[DFT-LDA] Y3Pd in Pnma: spin-fluctuation contribution μ_s to the electron-electron repulsion = 0.75
[r2SCAN+rVV10] K4(CO3)2·3H2O in C2/c: C46 = 3.6 GPa
[HSE06 hybrid DFT] zinc blende InP, Sn incorporated on the In sublattice (Sn_In) (remark: further charges may be stable): (+1/0) defect level below the bottom of the conduction band = 0.00 eV
[r2SCAN+rVV10] C₁₄H₁₄MnN₁₀ in P1̄: nearest-neighbour bond length d(C–H) = 1.08 Å, NN N–N separation = 1.15 Å, nearest-neighbour bond length d(C–N) = 1.29 Å, NN C–C separation = 1.38 Å, nearest-neighbour bond length d(Mn–N) = 2.16 Å
[DFT-LDA] Ba₂NH (112̄0) in P3̄m1, t_film = 7.7 Å: conduction band minimum below the vacuum level = 1.1 eV
[r2SCAN with spin–orbit coupling] CaAlO₄B in Ccc2, holes (remark: The holes are so heavy that they may hop rather than move in bands, which the calculation assumes): 900 K Seebeck coefficient when doped to 1e+18 carriers per cubic centimeter = 874 μV/K, 900 K Seebeck coefficient when doped to 1e+19 carriers per cubic centimeter = 675 μV/K, 900 K Seebeck coefficient when doped to 1e+20 carriers per cubic centimeter = 477 μV/K, 900 K Seebeck coefficient when doped to 1e+21 carriers per cubic centimeter = 282 μV/K
[r2SCAN+U] Fe₁₁MgO₁₈ in P1: fully spin-polarised energy range at the top of the valence band = 0.13 eV, absolute difference between majority- and minority-spin CBM energies = 2.07 eV
[r2SCAN meta-GGA] Pt3Ge in Imma, (310) surface: γ_surf = 1.5 J/m2
[r2SCAN meta-GGA] La2Au4GaSn3 in P-4m2: principal EFG component V_zz at the La site = 4.19 ×10²¹ V/m², electric field gradient asymmetry η at the lanthanum nucleus = 0.36, abs(C_Q) for La = 20.9 MHz, highest nuclear quadrupole resonance frequency of lanthanum = 4.41 MHz, principal EFG component V_zz at the Ga site = -5.37 ×10²¹ V/m², electric field gradient asymmetry η at the gallium nucleus = 0.00
[r2SCAN meta-GGA] IrRbF₆ in P1̄: E_hull = 0.0 meV per atom, atomisation energy per atom = 3.79 eV/atom, theoretical density = 5.15 g/cm³, formation enthalpy with spin-orbit coupling = -2.179 eV/atom
[r2SCAN with HSE06's shift] amorphous Hf52Ta38Sr10 oxide (remark: a learned potential made the glass): computed Tauc gap = 4.942 eV, refractive index n at λ = 633 nm = 2.058
[r2SCAN0] Na2MnGe2Se6 in I4/mcm: computed bandgap energy = 3.6 eV [observed: optical gap = 1.93 eV (an indirect gap, at an unstated temperature, by UV-vis-NIR spectroscopy)]